Computed values

According to DFT (r2SCAN), Sc₆Ru₅Al₇ intermetallic [P6₃/mcm, No. 193] has a field gradient Vzz (Sc) of 1.67 ×10²¹ V/m², a field gradient's asymmetry (Sc) of 0.15, a quadrupole coupling size (Sc) of 8.87 MHz and a highest NQR line (Sc) of 1.90 MHz.
According to r2SCAN+rVV10, SnSeS [C2/m] has a highest phonon frequency of 325 cm-1, a highest longitudinal phonon frequency at gamma of 324 cm-1, a mean phonon frequency of 173 cm-1, a Debye temperature of the mean phonon frequency of 332 K, a widest phonon gap of 0 cm-1 and a zero point energy of 32.2 meV/atom.
At the r2SCAN+rVV10 level, P1 Rb1 Se3 [P3₁21, No. 152] shows a volume of 29.7 Å³/atom. In the lab, it shows a volume of 29.22 Å³/atom (100 K, diffraction).
At the TPSS level, MgAg2SnS4 [I-42m] shows a hole mass (harmonic mean over directions) of 0.409 m_e.
At the r2SCAN+rVV10 level, C₁₃H₁₇N₃OS [P1̄, No. 2] shows an energy above hull of 192 meV/atom, a cohesive energy of 4.68 eV/atom and a density of 1.40 g/cm³.
At the DFT (r2SCAN) level, As1 Au1 C2 Hf4 [P6̄m2, No. 187] shows a density of 13.02 g/cm³, a mean distance to the nearest neighbour of 2.435 Å, a lattice constant a of 3.367 Å, a lattice constant c of 13.12 Å and a mean distance from the Hf site to its 3 nearest neighbours of 2.314 Å.
According to diffusion Monte Carlo on cohesion (with LDA's fixed nodes, against r2SCAN), BaCa₂O₃ (barium calcium oxide) [P3̄m1, No. 164] has a correction by diffusion Monte Carlo to the cohesive energy of -0.17 eV per atom.
According to r2SCAN+rVV10, La₃IrBr₃ (lanthanum iridium bromide) [I4₁32, No. 214] has a bulk over shear modulus of 4.02, a longitudinal sound speed of 2.62 km/s, a transverse sound speed of 1.13 km/s, a mean sound speed of 1.28 km/s, a Debye temperature of 120 K and a minimum lattice thermal conductivity of 0.27 W/(m K).